Calculated properties

Task: estimate the r2SCAN result for L12 TiRh<sub>3</sub>.
Answer: zero-point lattice expansion ΔV/V 0.36 % of volume, V(300 K) 14.07 Å3/atom, ρ(300 K) 10.52 g/cc, static bulk modulus 251 GPa, K(T = 0 K) 247 GPa and K(T = 300 K) 242 GPa
In experiments on TiRh3 (Pm-3m), the volume is 13.96 Å³/atom (diffraction) and the density is 10.51 g/cm³.

Q: What does r2SCAN give for BaPd5 (P6/mmm)?
A: The zero-point lattice expansion ΔV/V is 0.35 % of volume, the V(300 K) is 19.57 Å3/atom, the ρ(300 K) is 9.47 g/cc, the static bulk modulus is 109 GPa, the K(T = 0 K) is 107 GPa and the K(T = 300 K) is 103 GPa.
As measured, it has a density of 9.66 g/cm³ (CaCu5 type, X-ray density, X-ray powder diffraction).